Simulation summary

We ran HSE06 on Co$_{2}$Al$_{3}$ [I4/mmm] and found that its elastic tensor component C$_{13}$ is 108.9 GPa, its elastic tensor component C$_{33}$ is 197.5 GPa, its elastic tensor component C$_{44}$ is 117.2 GPa, its highest spin magnetic moment among all atomic sites is 0.995 μB, its Poisson's ratio ν$_{H}$ in the Hill approximation is 0.252 and its longitudinal sound velocity v$_{l}$ (polycrystalline) is 7.034 km/s. We ran PBEsol on CrPt$_{3}$ [P6$_{3}$/mmc] and found that its elastic tensor component C$_{13}$ is 178.7 GPa, its elastic tensor component C$_{33}$ is 414.9 GPa, its elastic tensor component C$_{44}$ is 81.75 GPa, its highest spin magnetic moment among all atomic sites is 2.699 μB, its Poisson's ratio ν$_{H}$ in the Hill approximation is 0.326 and its longitudinal sound velocity v$_{l}$ (polycrystalline) is 4.677 km/s. When CrPt3 (Pm-3m) is measured, the ordered moment is 2.88 μB (for Cr, polarized neutron diffraction). When Hf8FeCoZn2 [I4/mmm] is calculated with PBEsol, the elastic tensor component C$_{13}$ is 103.5 GPa, the elastic tensor component C$_{33}$ is 169.6 GPa, the elastic tensor component C$_{44}$ is 72.52 GPa, the highest spin magnetic moment among all atomic sites is 0.734 μB, the Poisson's ratio ν$_{H}$ in the Hill approximation is 0.302 and the longitudinal sound velocity v$_{l}$ (polycrystalline) is 4.045 km/s. We ran PBEsol on RbBe$_{4}$As$_{3}$ [P4/mmm] and found that its elastic tensor component C$_{13}$ is 21.93 GPa, its elastic tensor component C$_{33}$ is 73.02 GPa, its elastic tensor component C$_{44}$ is 29.16 GPa, its Poisson's ratio ν$_{H}$ in the Hill approximation is 0.216, its longitudinal sound velocity v$_{l}$ (polycrystalline) is 4.792 km/s and its polycrystalline transverse sound velocity is 2.883 km/s. When SmSnO [P4/nmm] (keeping the LuSnO lattice) is calculated with PBEsol, the elastic tensor component C$_{13}$ is 73.92 GPa, the elastic tensor component C$_{33}$ is 141.3 GPa, the elastic tensor component C$_{44}$ is 35.92 GPa, the highest spin magnetic moment among all atomic sites is 5.011 μB, the Poisson's ratio ν$_{H}$ in the Hill approximation is 0.330 and the longitudinal sound velocity v$_{l}$ (polycrystalline) is 4.164 km/s. We ran PBEsol on TaAgCu$_{2}$ [P4/mmm] and found that its elastic tensor component C$_{13}$ is 147.1 GPa, its elastic tensor component C$_{33}$ is 181.1 GPa, its elastic tensor component C$_{44}$ is 88.09 GPa, its orientationally averaged unscreened plasma frequency is 5.869 eV, its in-plane Drude plasma frequency is 6.413 eV and its bare c-axis plasma frequency ω$_{p}$,c is 4.592 eV. When Y$_{2}$HgAl [P4/mmm] (keeping the Y$_{2}$ZnAl lattice) is calculated with PBEsol, the elastic tensor component C$_{13}$ is 83.69 GPa, the elastic tensor component C$_{33}$ is 114.1 GPa, the elastic tensor component C$_{44}$ is 66.67 GPa, the Poisson's ratio ν$_{H}$ in the Hill approximation is 0.316, the longitudinal sound velocity v$_{l}$ (polycrystalline) is 4.343 km/s and the polycrystalline transverse sound velocity is 2.251 km/s. We ran r²SCAN on Ba$_{2}$AgP [R-3m] and found that its elastic tensor component C$_{13}$ is 16.14 GPa, its elastic tensor component C$_{33}$ is 30.65 GPa, its elastic tensor component C$_{44}$ is 15.22 GPa, its Poisson's ratio ν$_{H}$ in the Hill approximation is 0.266, its longitudinal sound velocity v$_{l}$ (polycrystalline) is 3.018 km/s and its polycrystalline transverse sound velocity is 1.704 km/s.